Computed values

r2SCAN+U gives CoSn₃(PO₄)₄ (space group Pm) a volume of 13 A^3/atom. r2SCAN+D3(BJ) gives SeO2 (space group Pmc21) (-1.5% biaxial strain in the (100) plane) a volume of 14 A^3/atom. In the lab, unstrained SeO2 (P42/mbc) shows a volume of 14.75 Å³/atom (286 K, diffraction). HSE06 gives Sr₄In₆O₁₃ (space group Iba2) a volume of 15 A^3/atom. PET-OMAD-S (machine-learned potential) predicts that In₆GaAlAs₈ (space group R3m) has a volume of 27 A^3/atom. PET-MAD-S 1.6+D3(BJ) (machine-learned potential) gives In2Ga2STeSe2 (space group Pm) a volume of 28 A^3/atom. r2SCAN predicts that La₃Ir₂ (space group P3̄m1) has a volume of 28 A^3/atom. HISS predicts that LiRu₂Si (space group Fm3̄m) has a volume of 12 A^3/atom. PET-OMAD-S (machine-learned potential) predicts that ZnAl₂O₄ spinel (uniaxial [110] strain of -0.75%) has a volume of 9 A^3/atom. When unstrained ZnAl2O4 (Fd-3m) is measured, the volume is 9.46 Å³/atom (diffraction). r2SCAN gives Ca₄Ni₂RhC₅ (space group C2/m) a volume of 16 A^3/atom. r2SCANh gives triclinic RuP₄ a volume of 15 A^3/atom. Experimentally, it has a volume of 15.44 Å³/atom (diffraction). AM05 predicts that Sc₃ZnAl₂ (space group P4/mmm) has a volume of 19 A^3/atom. r2SCAN gives Gd₂Bi₂O₇ (space group Fd3̄m) a volume of 15 A^3/atom.